Ni3FeSe8 (space group No. 12) | r2SCAN+rVV10 | 3d-projected local density of states at the Fermi level per eV per nickel atom: 0.41 | 3d-projected local density of states at the Fermi level per eV per iron atom: 1.25 | 4p-projected local density of states at the Fermi level per eV per selenium atom: 0.30
C2H8AgClN2O4 (space group No. 14) | r2SCAN + spin-orbit coupling | hole-band spin splitting: 0.00 meV | valence-band spin-splitting constant: 0.00 eV Å | CB spin splitting: 0.00 meV | SOC-induced spin-splitting parameter α (conduction band): 0.00 eV Å
MnSeS (space group No. 160) | HSE06 hybrid DFT | calculated bandgap: 0.39 eV
Sb4S5Cl2 (space group No. 62) | diffusion Monte Carlo on cohesion (with LDA's fixed nodes) | cohesive energy E_coh from diffusion quantum Monte Carlo: 3.025 eV atom⁻¹
Rb4CaU3O12 (space group No. 229) | r2SCAN + spin-orbit coupling | hole-band spin splitting: 0.00 meV | valence-band spin-splitting constant: 0.00 eV Å | CB spin splitting: 0.00 meV | SOC-induced spin-splitting parameter α (conduction band): 0.00 eV Å
BeO(0001)A covered by Ta2AlC(0001) | r2SCAN+rVV10 | shortest interfacial contact distance: 2.12 Å | interface dipole barrier: 0.55 eV
Ag3Cu2PuO6 (space group No. 12) | r2SCAN meta-GGA | electron effective mass at 3° from the a axis: 22 m₀ | electron effective mass along the b axis: 26 m₀
2H-CuAlO2 (space group P63/mmc), +0.5% biaxial strain in the (10-10) plane | HSE06 hybrid DFT (remark: doubtful) | m_h* (harmonic average over directions): 3.277 m₀ [measured: unstrained CuAlO2 (delafossite 3R, R-3m): hole mass = 0.9 m_e (single crystal, in the basal plane, 300 K, ARPES)]
Cd2HgZn3Te6 (space group No. 156) | MACE-MPA-0+D3(BJ) (machine-learned potential) | compression modulus: 45 GPa
Pt2Ge(10-10) on CsF(110) | r2SCAN+rVV10 with HSE06 band edges (remark: this method failed a lab check: a barrier's change between two metals on one substrate) | electron barrier height: 3.14 eV | hole barrier height: 4.20 eV
AcGaAs2 (space group No. 62) | HSE06 hybrid DFT | calculated bandgap: 1.00 eV
ordered Sn0.5Ge0.5S0.5Te0.5 (space group No. 160) | HSE06 hybrid DFT | heat of formation: -0.18 eV atom⁻¹
AlB2-type TaB2 (space group P6/mmm) | vdW-DF2 | single-crystal elastic constant C33: 304 GPa | single-crystal elastic constant C44: 168 GPa | single-crystal elastic constant C66: 209 GPa
Ga3Al2B3P8 (space group No. 16), Si substitutional on Ga (site 2 of 2), 1 out of 6 | r2SCAN meta-GGA | lattice parameter a: 5.084 Å | b-axis lattice constant: 5.107 Å | unit-cell parameter c: 10.32 Å | avg. dopant–NN distance (4 neighbors): 2.272 Å | lattice volume change on a per-atom basis: -0.730 %
LaMgGa (space group Pnma) | r2SCAN meta-GGA | reflectance at 450 nm: 64 % | reflectance at 550 nm: 62 % | reflectance at 633 nm: 60 % | reflectance at 650 nm: 60 %
AlSb0.364P0.636 (space group F-43m), random alloy | r2SCAN+rVV10 | V/N: 23.3 A^3/atom